Calculated properties

r2SCAN meta-GGA gives AuCa$_{6}$In$_{3}$ (No. 11) an energy above the hull (EAH) of 38 meV/atom, a cohesive energy of 2.86 eV atom⁻¹, a DOS at the Fermi level of 0.35 per eV per atom, a band value of the electronic specific heat coefficient of 8.3 mJ/(mol K²), a mass density of 4.45 g/cm^3 and an E$_{form}$ (SOC) of -0.550 eV atom⁻¹.
r2SCAN meta-GGA predicts that ScHfNiRu (F-43m) has an energy above the hull (EAH) of 72 meV/atom, a cohesive energy of 5.93 eV atom⁻¹, a DOS at the Fermi level of 0.67 per eV per atom, a band value of the electronic specific heat coefficient of 6.32 mJ/(mol K²), a mass density of 9.83 g/cm^3 and an E$_{form}$ (SOC) of -0.597 eV atom⁻¹.
r2SCAN+U predicts that Cr$_{3}$O$_{5}$ (No. 15) has an energy above the hull (EAH) of 11 meV/atom, a DOS at the Fermi level of 0.14 per eV per atom, a band value of the electronic specific heat coefficient of 2.64 mJ/(mol K²) and a mass density of 4.96 g/cm^3.
r2SCAN meta-GGA predicts that InScZr$_{4}$ (No. 65) has an energy above the hull (EAH) of 35 meV/atom, a cohesive energy of 5.05 eV atom⁻¹, a DOS at the Fermi level of 0.97 per eV per atom, a band value of the electronic specific heat coefficient of 13.80 mJ/(mol K²) and a mass density of 6.31 g/cm^3.
r2SCAN meta-GGA gives Y4ScAg3 (Pmmm) an energy above the hull (EAH) of 75 meV/atom, a cohesive energy of 3.81 eV atom⁻¹, a DOS at the Fermi level of 0.87 per eV per atom, a band value of the electronic specific heat coefficient of 16.40 mJ/(mol K²) and a mass density of 6.03 g/cm^3.
r2SCAN meta-GGA predicts that WMo5 (C2/m) has an energy above the hull (EAH) of 6 meV/atom, a cohesive energy of 6.02 eV atom⁻¹, a DOS at the Fermi level of 0.53 per eV per atom, a band value of the electronic specific heat coefficient of 7.56 mJ/(mol K²), a mass density of 11.71 g/cm^3 and an E$_{form}$ (SOC) of 0.007 eV atom⁻¹.
r2SCAN+rVV10 predicts that Ba$_{4}$HgI$_{2}$Pt (No. 10) has an energy above the hull (EAH) of 19 meV/atom, a cohesive energy of 3.52 eV atom⁻¹, a DOS at the Fermi level of 0.30 per eV per atom, a band value of the electronic specific heat coefficient of 5.68 mJ/(mol K²), a mass density of 6.08 g/cm^3 and an E$_{form}$ (SOC) of -1.183 eV atom⁻¹.
r2SCAN meta-GGA gives Cu6Au3Ga (P21/m) an energy above the hull (EAH) of 30 meV/atom, a cohesive energy of 3.69 eV atom⁻¹, a DOS at the Fermi level of 0.28 per eV per atom, a band value of the electronic specific heat coefficient of 6.6 mJ/(mol K²), a mass density of 12.63 g/cm^3 and an E$_{form}$ (SOC) of -0.056 eV atom⁻¹.
r2SCAN meta-GGA gives TcSi (P213) an energy above the hull (EAH) of 0.0 meV/atom, a cohesive energy of 5.99 eV atom⁻¹, a DOS at the Fermi level of 0.68 per eV per atom, a band value of the electronic specific heat coefficient of 3.22 mJ/(mol K²) and a mass density of 7.84 g/cm^3. As measured, TcSi (P213) has a density of 7.848 g/cm³ (X-ray).
r2SCAN+rVV10 predicts that S$_{4}$Se$_{2}$Ta$_{2}$V (No. 160) has an energy above the hull (EAH) of 30 meV/atom, a cohesive energy of 5.46 eV atom⁻¹, a DOS at the Fermi level of 0.36 per eV per atom, a band value of the electronic specific heat coefficient of 7.74 mJ/(mol K²), a mass density of 6.47 g/cm^3 and an E$_{form}$ (SOC) of -1.087 eV atom⁻¹.
r2SCAN meta-GGA predicts that Ti3Rh2Au (P4/mmm) has an energy above the hull (EAH) of 32 meV/atom, a cohesive energy of 5.40 eV atom⁻¹, a DOS at the Fermi level of 0.77 per eV per atom, a band value of the electronic specific heat coefficient of 10.86 mJ/(mol K²), a mass density of 9.74 g/cm^3 and an E$_{form}$ (SOC) of -0.681 eV atom⁻¹.
r2SCAN meta-GGA gives Au$_{6}$CuPd$_{5}$ (No. 71) an energy above the hull (EAH) of 17 meV/atom, a cohesive energy of 3.85 eV atom⁻¹, a DOS at the Fermi level of 0.42 per eV per atom, a band value of the electronic specific heat coefficient of 12.0 mJ/(mol K²), a mass density of 15.45 g/cm^3 and an E$_{form}$ (SOC) of -0.111 eV atom⁻¹.
r2SCAN meta-GGA gives CuGe$_{2}$Ni$_{9}$ (No. 123) an energy above the hull (EAH) of 36 meV/atom, a cohesive energy of 4.59 eV atom⁻¹, a DOS at the Fermi level of 0.79 per eV per atom, a band value of the electronic specific heat coefficient of 22.3 mJ/(mol K²) and a mass density of 9.32 g/cm^3.
r2SCAN meta-GGA gives Ba4Sc3O10 (I4/mmm) an energy above the hull (EAH) of 91 meV/atom, a cohesive energy of 5.89 eV atom⁻¹, a DOS at the Fermi level of 0.64 per eV per atom, a band value of the electronic specific heat coefficient of 25.7 mJ/(mol K²) and a mass density of 5.35 g/cm^3.
r2SCAN meta-GGA gives FeMn$_{2}$V$_{3}$ (No. 123) an energy above the hull (EAH) of 9 meV/atom, a cohesive energy of 4.37 eV atom⁻¹, a DOS at the Fermi level of 0.52 per eV per atom, a band value of the electronic specific heat coefficient of 7.32 mJ/(mol K²) and a mass density of 6.65 g/cm^3.
r2SCAN meta-GGA gives OTi$_{12}$Zr$_{6}$ (No. 166) an energy above the hull (EAH) of 70 meV/atom, a cohesive energy of 5.16 eV atom⁻¹, a DOS at the Fermi level of 0.88 per eV per atom, a band value of the electronic specific heat coefficient of 39.3 mJ/(mol K²) and a mass density of 5.37 g/cm^3.
r2SCAN meta-GGA gives PdRh$_{9}$V$_{2}$ (No. 123) an energy above the hull (EAH) of 20 meV/atom, a cohesive energy of 5.47 eV atom⁻¹, a DOS at the Fermi level of 0.83 per eV per atom, a band value of the electronic specific heat coefficient of 23.5 mJ/(mol K²) and a mass density of 11.51 g/cm^3.
r2SCAN meta-GGA gives Na3NpV2Se6 (C2/m) an energy above the hull (EAH) of 0.0 meV/atom, a cohesive energy of 4.04 eV atom⁻¹, a DOS at the Fermi level of 0.67 per eV per atom, a band value of the electronic specific heat coefficient of 19.0 mJ/(mol K²), a mass density of 5.36 g/cm^3 and an E$_{form}$ (SOC) of -1.365 eV atom⁻¹.
r2SCAN meta-GGA gives BaNiP$_{2}$Ru (No. 119) an energy above the hull (EAH) of 37 meV/atom, a cohesive energy of 4.90 eV atom⁻¹, a DOS at the Fermi level of 0.62 per eV per atom, a band value of the electronic specific heat coefficient of 7.35 mJ/(mol K²) and a mass density of 6.26 g/cm^3.
r2SCAN meta-GGA gives Rh$_{3}$ZnZr$_{2}$ (No. 164) an energy above the hull (EAH) of 42 meV/atom, a cohesive energy of 5.68 eV atom⁻¹, a DOS at the Fermi level of 0.68 per eV per atom, a band value of the electronic specific heat coefficient of 9.60 mJ/(mol K²) and a mass density of 9.49 g/cm^3.
r2SCAN meta-GGA predicts that Sn$_{3}$SrZn (No. 107) has an energy above the hull (EAH) of 89 meV/atom, a cohesive energy of 2.90 eV atom⁻¹, a DOS at the Fermi level of 0.35 per eV per atom, a band value of the electronic specific heat coefficient of 4.10 mJ/(mol K²), a mass density of 6.09 g/cm^3 and an E$_{form}$ (SOC) of -0.292 eV atom⁻¹.
r2SCAN+U+rVV10 gives Br$_{10}$Cu$_{3}$Rb$_{4}$ (No. 139) an energy above the hull (EAH) of 18 meV/atom, a DOS at the Fermi level of 0.31 per eV per atom, a band value of the electronic specific heat coefficient of 12.2 mJ/(mol K²) and a mass density of 4.58 g/cm^3.
r2SCAN meta-GGA gives AlAsC$_{2}$Nb$_{4}$ (No. 187) an energy above the hull (EAH) of 35 meV/atom, a cohesive energy of 6.57 eV atom⁻¹, a DOS at the Fermi level of 0.36 per eV per atom, a band value of the electronic specific heat coefficient of 6.88 mJ/(mol K²) and a mass density of 7.11 g/cm^3.
r2SCAN meta-GGA gives MgPtO2 (Cmmm) an energy above the hull (EAH) of 89 meV/atom, a cohesive energy of 4.94 eV atom⁻¹, a DOS at the Fermi level of 0.38 per eV per atom, a band value of the electronic specific heat coefficient of 3.56 mJ/(mol K²), a mass density of 9.30 g/cm^3 and an E$_{form}$ (SOC) of -1.677 eV atom⁻¹.
r2SCAN meta-GGA gives Ni$_{4}$Si$_{4}$Sr$_{3}$ (No. 71) an energy above the hull (EAH) of 94 meV/atom, a cohesive energy of 4.35 eV atom⁻¹, a DOS at the Fermi level of 0.54 per eV per atom, a band value of the electronic specific heat coefficient of 14.0 mJ/(mol K²) and a mass density of 4.89 g/cm^3.
r2SCAN meta-GGA gives C$_{2}$Hf$_{4}$InTe (No. 187) an energy above the hull (EAH) of 50 meV/atom, a cohesive energy of 6.52 eV atom⁻¹, a DOS at the Fermi level of 0.15 per eV per atom, a band value of the electronic specific heat coefficient of 2.88 mJ/(mol K²), a mass density of 11.57 g/cm^3 and an E$_{form}$ (SOC) of -0.853 eV atom⁻¹.
r2SCAN meta-GGA gives Co$_{2}$In$_{2}$PdSc$_{5}$ (No. 127) an energy above the hull (EAH) of 114 meV/atom, a cohesive energy of 4.29 eV atom⁻¹, a DOS at the Fermi level of 0.56 per eV per atom, a band value of the electronic specific heat coefficient of 13.3 mJ/(mol K²) and a mass density of 5.88 g/cm^3.
r2SCAN meta-GGA gives A-site-ordered perovskite Cu$_{3}$LaO$_{12}$Ru$_{4}$ an energy above the hull (EAH) of 9 meV/atom, a cohesive energy of 5.12 eV atom⁻¹, a DOS at the Fermi level of 0.36 per eV per atom, a band value of the electronic specific heat coefficient of 17.2 mJ/(mol K²) and a mass density of 7.37 g/cm^3. As measured, Cu3LaO12Ru4 (Im-3) has a Sommerfeld coefficient of 137.6 mJ/(mol K²) (at a low temperature, from the specific heat, on a polycrystal).
r2SCAN meta-GGA gives AlCo$_{2}$InMn$_{2}$Ni$_{2}$ (No. 115) an energy above the hull (EAH) of 42 meV/atom, a cohesive energy of 4.22 eV atom⁻¹, a DOS at the Fermi level of 0.27 per eV per atom, a band value of the electronic specific heat coefficient of 5.12 mJ/(mol K²) and a mass density of 7.99 g/cm^3.
r2SCAN meta-GGA predicts that AlV$_{3}$ (No. 123) has an energy above the hull (EAH) of 47 meV/atom, a cohesive energy of 4.63 eV atom⁻¹, a DOS at the Fermi level of 0.47 per eV per atom, a band value of the electronic specific heat coefficient of 4.44 mJ/(mol K²) and a mass density of 5.27 g/cm^3.
r2SCAN meta-GGA predicts that Ba$_{4}$O$_{12}$Rh$_{3}$Zr (No. 166) has an energy above the hull (EAH) of 0.0 meV/atom, a cohesive energy of 5.53 eV atom⁻¹, a DOS at the Fermi level of 0.34 per eV per atom, a band value of the electronic specific heat coefficient of 16.2 mJ/(mol K²) and a mass density of 6.79 g/cm^3.
r2SCAN+rVV10 gives Br$_{5}$PSc$_{4}$ (No. 12) an energy above the hull (EAH) of 13 meV/atom, a cohesive energy of 4.53 eV atom⁻¹, a DOS at the Fermi level of 0.34 per eV per atom, a band value of the electronic specific heat coefficient of 7.9 mJ/(mol K²) and a mass density of 4.23 g/cm^3.